cubic zirconium tungstate (P213, cubic)
functional: rVV10
bulk elastic modulus: 92 GPa
expt.: bulk modulus 75.5 GPa (alpha, cubic, single crystal, 300 K, pulse-echo ultrasound)

KNaPt(CN)4·3H2O (Cc, monoclinic)
functional: r2SCAN+rVV10
bulk elastic modulus: 27 GPa

H4NiSm (Cmcm, orthorhombic)
functional: r²SCAN
bulk elastic modulus: 108 GPa

GaAsO3 (P-1)
functional: r2SCAN+rVV10
bulk elastic modulus: 22 GPa

Co2Ni13 (P-1)
functional: r²SCAN
bulk elastic modulus: 220 GPa

Ca2NiO6Te (P21/c, monoclinic)
functional: r2SCAN+U
bulk elastic modulus: 151 GPa

CoNiO6Sn2 (R-3, rhombohedral)
functional: r2SCAN+U
bulk elastic modulus: 179 GPa

La2Ru2Ge (C2/c)
functional: r²SCAN
bulk elastic modulus: 95 GPa

O3RhSc (P21/c, monoclinic)
functional: r²SCAN
bulk elastic modulus: 215 GPa

AsCuKNa (Ama2, orthorhombic)
functional: PBEsol
bulk elastic modulus: 27 GPa

chalcopyrite zinc germanium diphosphide (I-42d, tetragonal)
functional: r²SCAN
bulk elastic modulus: 84 GPa
expt.: bulk modulus 79 GPa (energy-dispersive x-ray diffraction in a diamond anvil cell)

IrRu2W (P4/mmm, tetragonal)
functional: r²SCAN
bulk elastic modulus: 352 GPa